First-principles data

formula & symmetry & functional & remark & bulk-to-shear modulus ratio & longitudinal wave velocity [km/s] & transverse wave speed c$_T$ [km/s] & average elastic wave velocity v$_m$ [km/s] & characteristic Debye temperature Θ [K] & minimum lattice thermal conductivity κ$_{min}$ [W m⁻¹ K⁻¹] & expt. \\
\hline
Mn2Co2Ir2GaSi & P-4m2 & r²SCAN & metallic, and in good metals electrons carry most of the heat & 2.35 & 5.45 & 2.84 & 3.18 & 407 & 1.1 & - \\
Al1 Mo1 Zr1 & Imma & r²SCAN & metallic, and in good metals electrons carry most of the heat & 2.10 & 6.17 & 3.33 & 3.72 & 423 & 1.0 & - \\
Li2 Na1 O4 P1 & Pnma & r²SCAN & - & 1.69 & 6.82 & 3.92 & 4.36 & 593 & 1.7 & - \\
Ca1 Sc5 & Cm & r²SCAN & metallic, and in good metals electrons carry most of the heat & 1.58 & 5.60 & 3.28 & 3.64 & 361 & 0.75 & - \\
Be3 I1 Li4 O12 P3 & P$\bar{4}$3n & r²SCAN & - & 1.60 & 6.90 & 4.03 & 4.47 & 585 & 1.6 & - \\
Sr5Al2As6 & Pbam & r²SCAN+rVV10 & - & 1.42 & 4.66 & 2.81 & 3.11 & 309 & 0.64 & - \\
Ge2 La1 Y1 & Pmc2$_1$ & r²SCAN & metallic, and in good metals electrons carry most of the heat & 1.58 & 4.74 & 2.78 & 3.08 & 314 & 0.67 & - \\
Ga1 Ru1 Sc2 & P4/mmm & r²SCAN & metallic, and in good metals electrons carry most of the heat & 1.81 & 5.64 & 3.18 & 3.54 & 405 & 0.99 & - \\
O24 P6 Ti3 V2 W1 & R3 & r²SCAN+U & - & 2.27 & 7.60 & 4.00 & 4.48 & 575 & 1.6 & - \\
Cu4 Pd1 Yb1 & F$\bar{4}$3m & r²SCAN & metallic, and in good metals electrons carry most of the heat & 2.38 & 4.34 & 2.25 & 2.52 & 310 & 0.84 & - \\
Ag1 Ba4 Cu1 O6 & Cmcm & r²SCAN & - & 2.19 & 4.53 & 2.41 & 2.70 & 308 & 0.77 & - \\
Pd1 Rh2 Sc3 & P4/mmm & r²SCAN & metallic, and in good metals electrons carry most of the heat & 2.75 & 5.33 & 2.64 & 2.96 & 343 & 0.89 & - \\
O2 Ru1 & P4$_2$/mnm & r²SCAN & - & 2.42 & 7.64 & 3.94 & 4.41 & 600 & 1.8 & Debye temperature = 569 K (single crystal, calorimetric, T^3 term of specific heat) \\
Ni2 Pt1 Te6 & C2/m & r²SCAN+rVV10 & metallic, and in good metals electrons carry most of the heat & 1.84 & 3.38 & 1.89 & 2.11 & 219 & 0.49 & - \\
Al1 Cu1 Zr4 & P4/mcc & r²SCAN & metallic, and in good metals electrons carry most of the heat & 5.01 & 4.59 & 1.82 & 2.07 & 226 & 0.62 & - \\
B1 Ni8 P2 & C2/m & r²SCAN & metallic, and in good metals electrons carry most of the heat & 4.29 & 6.00 & 2.53 & 2.86 & 394 & 1.3 & - \\